Researchers measured CsHgSbSe3 (Cmcm, 24 atoms per cell, X-ray diffraction) and found that its volume of the conventional unit cell is 776.4 Å³, or 32.35 Å³ per atom.

When CoAl2O4 (spinel, Fd-3m, Z = 8, 300 K, powder XRD) is measured, the volume of the conventional unit cell is 531.7 Å³, or 9.49 Å³ per atom.

Researchers measured C12H16CoN2O8 (Imm2, Z = 2, 298 K, diffraction) and found that its volume of the conventional unit cell is 694.6 Å³, or 8.90 Å³ per atom.

Researchers measured H2C2NOF3 (P212121, Z = 4, 143 K, diffraction) and found that its volume of the conventional unit cell is 398.3 Å³, or 11.07 Å³ per atom.

When Rb2PdCl6 (Fm-3m, 36 atoms per cell, diffraction) is measured, the volume of the conventional unit cell is 997 Å³, or 27.69 Å³ per atom.

When NiIn2S4 (spinel, Fd-3m, 56 atoms per cell) is measured, the volume of the conventional unit cell is 1146 Å³, or 20.46 Å³ per atom.

Researchers measured Mg2SnO4 (spinel, Fd-3m, Z = 8) and found that its volume of the conventional unit cell is 631.6 Å³, or 11.28 Å³ per atom.

When Mg2Sn (fluorite type (C1), Fm-3m, 12 atoms per cell) is measured, the volume of the conventional unit cell is 311.3 Å³, or 25.94 Å³ per atom.

When Re (hcp (A3), P63/mmc, 2 atoms per cell, 298 K) is measured, the volume of the conventional unit cell is 29.36 Å³, or 14.68 Å³ per atom.

When AsPd3 (DO_e, I-4, 32 atoms per cell) is measured, the volume of the conventional unit cell is 481.6 Å³, or 15.05 Å³ per atom.

When C9H9NO2 (P-1, 42 atoms per cell, 150 K, diffraction) is measured, the volume of the conventional unit cell is 386.6 Å³, or 9.20 Å³ per atom.

When Mn2In2O7 (Fd-3m, 88 atoms per cell) is measured, the volume of the conventional unit cell is 914.9 Å³, or 10.40 Å³ per atom.